Crystal; Symmetry; System; observed; Method; Remark; Result
ordered Sr₀.₅Ca₁.₅ZnN₂; #38; -; -; PBEsol; -; electron band mass 1.28 m_0
alpha-cristobalite O₂Si; -; under 3 GPa; O2Si (P41212): bulk modulus = 11.5 GPa (single crystal, X-ray diffraction under pressure); PBEsol; -; bulk modulus 25 GPa
Ag₂Sb₂Sr; #139; -; -; r²SCAN; -; net magnetic moment μ 0.00 μ_B/atom
ordered Sr₁.₅Ca₁.₅Cd; #123; -; -; r²SCAN; -; "density 3.17 g/cm^3; energy above the convex hull of competing phases 23 meV/atom; cohesive energy 1.89 eV atom⁻¹; total density of states (TDOS) at E_F 0.94 per eV per atom"
LiZnP; F-43m; -; -; r²SCAN; -; net magnetic moment μ 0.00 μ_B/atom
Y2ZnSe4; Fd-3m; -; -; r2SCAN+rVV10; -; "bulk modulus 63 GPa; shear modulus G 26 GPa; modulus of elasticity 68 GPa"
CdInLuSe₃; #63; -; -; r2SCAN+rVV10; -; net magnetic moment μ 0.00 μ_B/atom
AlCu; #166; -; AlCu (η, C2/m): density = 5.31 g/cm³; PBEsol; -; "density 5.642 g/cm^3; average distance from each atom to its closest neighbor 2.582 angstrom; a-axis lattice constant 2.748 angstrom; lattice parameter c 12.22 angstrom; average nearest-neighbor distance at the 12-coordinate Al site 2.665 angstrom"
C₂Cl₃NS₂; #2; -; C2Cl3NS2 (P212121): volume = 20.88 Å³/atom (173 K, diffraction); r2SCAN+D4; -; V/N 20.0 Å³ per atom
NbSe₂; #194; freestanding sheet, 3-layer slab; -; PBE+D3(BJ); -; cleaving energy 0.66 J/m²
La2Mn2NiSb4; P4mm; -; -; the learned potential PET-OMATPES, at its own relaxed structure and not DFT's; -; "mean atomic volume of the MLFF-optimized structure 24.37 Å³ per atom; MLIP formation energy (MLIP-relaxed structures) -0.777 eV atom⁻¹; MLIP energy above competing phases (MLIP-relaxed structures) 120 meV/atom"
O₄SbV; #109; -; -; r2SCAN+rVV10; -; "largest site-resolved magnetic moment 1.50 μB; saturation magnetic polarisation J_s 0.36 T; FM stabilisation energy against the most favourable competing order 2 meV per magnetic atom"
Cu₂ZnZr; #225; -; -; PET-OMAD-S (machine-learned potential); -; min. optical phonon freq. at Γ (imag. as negative) 134.4 cm^-1
Bi₂GeTe₄; #160; freestanding sheet, 2-layer slab; -; LDA; -; cleaving energy 0.43 J/m²
RbKCd2F6; Fm-3m; -; -; PW91; -; electron band mass 0.44 m_0
cubic GaN doped with beryllium to a concentration of 10^15.2 cm⁻³ and annealed at 800 °C after growth at 800 °C, anion share 1 and a hydrogen pressure of 10^0 bar; -; -; -; VASP (PBEsol with hybrid band edges); hydrogen from H2 or its compound with the anion, whichever gives it the lower chemical potential; acceptor level E_A 0.127 eV
gamma-MoC; P-6m2; at 5 GPa; -; PET-OMAD-S (machine-learned potential); -; bulk modulus 345 GPa
NaAu; Fd-3m; -; -; PBE; -; "electronic density of states near the Fermi level (within about 0.2 eV) 0.310 states/eV per atom; ⟨v_F⟩ 7.515 10⁵ m/s"
AuO₂Sc; #194; cell parameters taken from ScAgO₂; -; PBEsol; -; hole effective mass (harmonic mean over directions) 0.587 m_0
Bi₂CdTe₃; #164; -; -; r²SCAN; -; V/N 32.5 Å³ per atom
3C-SiC; F-43m; +1% biaxial strain in the (001) plane; -; PBEsol; -; min. optical phonon freq. at Γ (imag. as negative) 774.5 cm^-1
Ca2Fe3O8; P1; -; -; r2SCAN+U; -; "largest site-resolved magnetic moment 3.85 μB; saturation magnetic polarisation J_s 0.00 T; FM stabilisation energy against the most favourable competing order -45.4 meV per magnetic atom"
LaNiBi; F-43m; -; -; r²SCAN; -; bulk modulus 77 GPa
CsMnCu3As2; Pnma; -; -; r2SCAN+rVV10; -; net magnetic moment μ 0.00 μ_B/atom
ordered Mg₀.₅Cd₀.₅Te; #115; -; -; PBEsol; -; polarization-averaged long-wavelength refractive index 2.641
Cs6Po2BrCl; P4mm; -; -; r2SCAN+rVV10; -; net magnetic moment μ 0.00 μ_B/atom
AuBaFTe; #138; -; -; r2SCAN+rVV10; -; net magnetic moment μ 0.00 μ_B/atom
Bi₄GeTe₇; #164; under 1 GPa; -; rev-vdW-DF2; -; V/N 32.5 Å³ per atom
Zn₄Si₂O₇(OH)₂·H₂O; #44; -; -; r²SCAN; -; net magnetic moment μ 0.00 μ_B/atom
Ta₂W₃; #166; -; -; PBE; doubtful: it includes the strain energy of another functional's geometry; formation energy per atom -0.10 eV atom⁻¹
zinc-blende AlP; F-43m; +1.5% biaxial strain in the (001) plane; -; LDA (VWN); doubtful: the result may have an error that comes from the set-up or the analysis; electron band mass 0.35 m_0
Co; #164; -; Co (P63/mmc): ordered moment = 1.72 μB (for Co, 0 K, neutron diffraction), saturation magnetisation = 1.797 T (0 K); PBE; -; "largest site-resolved magnetic moment 1.73 μB; saturation magnetic polarisation J_s 1.75 T; unsigned degree of spin polarisation at E_F 71 %; FM stabilisation energy against the most favourable competing order 58 meV per magnetic atom"